| Formula | Symmetry | Theory | Highest vibration at Γ, without the longitudinal shift [cm⁻¹] | Share of the strongest infrared line in the strength of all [%] | Strength of the strongest infrared line [km/mol per formula unit] | Strength per volume of all the infrared lines [km/mol per Å³] | Frequency of the strongest infrared line [cm⁻¹] | experiment |
|---|---|---|---|---|---|---|---|---|
| hexagonal sodium iodide | P6_3/mmc, hexagonal | r2SCAN | 190 | 65 | 134 | 3.03 | 117 | NaI (Fm-3m): highest zone-centre phonon = 115 cm⁻¹ (film, far-infrared transmission) |